Computed values

With Stillinger-Weber (force field), we obtain for Hg4CdS3Te2 (space group Cm, #8) a mean atomic volume of 28.2 Å3/atom.
Calculations on Al2Li3La (space group P6/mmm, #191) (+1% [11-20] uniaxial strain) with MACE-MPA-0 (machine-learned potential) yield a mean atomic volume of 20.7 Å3/atom.
Calculations on In2AsSb (space group I-42d, #122) with HSE yield a mean atomic volume of 31.6 Å3/atom.
With GGA-PBEsol, we obtain for 10H-zinc sulphide (space group P63mc, #186) (biaxially strained by -0.8% in the (0001) plane) a mean atomic volume of 19.0 Å3/atom. When unstrained ZnS (10-layer polytype, P63mc) is measured, the volume is 19.76 Å³/atom (diffraction).
With MEAM (force field), we obtain for MnFe2 (space group P-3m1, #164) a mean atomic volume of 11.9 Å3/atom.
Calculations on CuSrO (space group P4/nmm, #129) with r²SCAN yield a mean atomic volume of 16.4 Å3/atom.
Calculations on Be2Pd (space group P-62m, #189) with r²SCAN yield a mean atomic volume of 10.8 Å3/atom.
Calculations on La6CN2 (space group C2/m, #12) with r2SCAN+rVV10 yield a mean atomic volume of 26.4 Å3/atom.
Calculations on Li4Ge (space group P213) with r²SCAN yield a mean atomic volume of 16.2 Å3/atom.
With MACE-MPA-0 (machine-learned potential), we obtain for Be5Cd3S4Se4 (space group P3m1, #156) (at 4 gigapascals) a mean atomic volume of 18.9 Å3/atom.
Calculations on tungsten diselenide (space group P-6m2, #187) (at 0.5 gigapascals) with rev-vdW-DF2 yield a mean atomic volume of 21.0 Å3/atom. Experiment gives WSe2 (P63/mmc) at ambient pressure a volume of 20.15 Å³/atom (diffraction).
Calculations on FeLiKRbF6 (space group F-43m, #216) with r²SCAN yield a mean atomic volume of 13.2 Å3/atom.
With MS2, we obtain for SnNaAs (space group R3m, #160) a mean atomic volume of 27.2 Å3/atom.
Calculations on TiIn3Br6 (space group P21/c, #14) with r2SCAN+U+rVV10 yield a mean atomic volume of 31.4 Å3/atom.
Calculations on dicobalt silicide (space group Pnma, #62) with r²SCAN yield a mean atomic volume of 10.4 Å3/atom. In experiments on Co2Si (Pnma), the volume is 10.89 Å³/atom (diffraction).
With r²SCAN, we obtain for GaMn5 (space group Cmmm, #65) a mean atomic volume of 14.6 Å3/atom.
Calculations on Zr2KTe6 (space group Amm2, #38) with r2SCAN+rVV10 yield a mean atomic volume of 31.3 Å3/atom.
With r2SCAN+U, we obtain for Cr2O3F (space group Imma, #74) a mean atomic volume of 10.0 Å3/atom.
With r²SCAN, we obtain for AlWSi (space group I4mm, #107) a mean atomic volume of 14.3 Å3/atom.
Calculations on Ca4OS3 (space group Pmn21, #31) with GGA-PBEsol yield a mean atomic volume of 24.5 Å3/atom.
With GGA-PBEsol, we obtain for Mg4BeTe5 (space group I-4, #82) a mean atomic volume of 30.8 Å3/atom.
With r²SCAN, we obtain for SrCmIO6 (space group P-31c) a mean atomic volume of 15.7 Å3/atom.
With r²SCAN, we obtain for CaTcO3 (space group Pnma) a mean atomic volume of 11.6 Å3/atom. Experiment gives it a volume of 11.53 Å³/atom (4 K, diffraction).
Calculations on urea phase IV (CH4N2O) with rVV10 yield a mean atomic volume of 8.4 Å3/atom.
With r2SCAN+rVV10, we obtain for Cd3Mg2TeS4 (space group I-4m2, #119) a mean atomic volume of 25.6 Å3/atom.
With r²SCAN, we obtain for Ag2BeGeTe3Se (space group P1, #1) a mean atomic volume of 27.2 Å3/atom.
Calculations on BiYTeO6 (space group P212121, #19) with r²SCAN yield a mean atomic volume of 14.2 Å3/atom.
Calculations on AlPtTa (space group Imma, #74) with HSEsol yield a mean atomic volume of 15.2 Å3/atom.
With GGA-PBEsol, we obtain for Co3Pt (space group P-6m2) a mean atomic volume of 11.9 Å3/atom.
Calculations on Al2VNb (space group P4/mmm, #123) with r²SCAN yield a mean atomic volume of 15.6 Å3/atom.
Calculations on Zr2IrGa3 (space group R-3m) with GGA-PBEsol yield a mean atomic volume of 16.4 Å3/atom.
Calculations on ZrKCsSe3 (space group C2/c, #15) with r2SCAN+rVV10 yield a mean atomic volume of 34.5 Å3/atom.